Simulation summary

Crystal, Space group, Functional, Remark, Result, expt.
non-crystalline C54N18Si28 (2.683 g/cm3), -, r2SCAN+rVV10, a learned potential made the glass; the alloy has partly unmixed, Cahill-Pohl minimum thermal conductivity at 300 K 1.7 W/(m K); Cahill-Pohl minimum thermal conductivity at high temperature 2.8 W/(m K); longitudinal speed of sound 10.8 km/s; transverse speed of sound 6.45 km/s, -
Rb2NpS3, "C2/m, no. 12", hybrid DFT (HSE06), -, calculated band gap 2.57 eV, -
RbInMo2O8, "P-3m1, no. 164", DFT (PBEsol), -, volume 18.6 Å³ per atom, volume = 18.62 Å³/atom (diffraction)
MgCuAgZn, "F-43m, no. 216", DFT (r2SCAN), -, states at the Fermi level 0.26 per eV per atom, -
Rb2CO3, "P21/c, no. 14", r2SCAN0, -, volume 17.8 Å³ per atom, volume = 17.98 Å³/atom (diffraction)
CsNaRu2O8, "C2/m, no. 12", DFT (r2SCAN), -, electron mass (at 14° from the normal to the bc plane) 7.8 m_e; electron mass (along b) 9.7 m_e; electron mass (at 14° from c) 16 m_e, -
C10H12ClNO2, "P-1, no. 2", r2SCAN+rVV10, -, mean electron mass 5.10 electron masses, -
BaYAgO3, "P21/m, no. 11", DFT (r2SCAN), -, volume 18.5 Å³ per atom, -